According to DFT-PBEsol, tetragonal Ni2B in I4/mcm has a V/N of 8.5 Å³ per atom. In experiments on it, the volume is 8.82 Å³/atom (diffraction).

At the DFT (r2SCAN) level, rock-salt SnTe in Fm-3m shows a V/N of 32.3 Å³ per atom. In experiments on it, the volume is 31.55 Å³/atom (diffraction).

At the DFT (LDA) level, bcc Na shows a V/N of 32.9 Å³ per atom. When it is measured, the volume is 39.49 Å³/atom (293 K, diffraction).

At the DFT (r2SCAN) level, orthorhombic LaRuSi2 in Cmcm shows a V/N of 19.4 Å³ per atom.